Values from experiment

Task: give the experimental result for Ba3Sn2As4 (P21/c, 36 atoms per cell, diffraction).
Answer: unit cell volume 1180 Å³

Q: What unit cell volume has been measured for Mn3N2 (tetragonal, I4/mmm, 10 atoms per cell)?
A: 107 Å³.

Task: give the experimental result for BaRuO3 (P63/mmc, 30 atoms per cell, synchrotron X-ray powder diffraction).
Answer: unit cell volume 398 Å³

Q: What unit cell volume has been measured for C5H6N (Cc, Z = 8, 100 K, diffraction)?
A: 851 Å³.

Task: give the experimental result for HoBa2Cu3O6 (tetragonal, P4/mmm, 12 atoms per cell, oxygen-deficient).
Answer: unit cell volume 176 Å³

Q: What unit cell volume has been measured for LiMgN (filled zincblende, F-43m, 12 atoms per cell)?
A: 123 Å³.

Task: give the experimental result for MgV2O4 (Fd-3m, Z = 8).
Answer: unit cell volume 597 Å³

Task: give the experimental result for KReO4 (scheelite, I41/a, 24 atoms per cell).
Answer: unit cell volume 410 Å³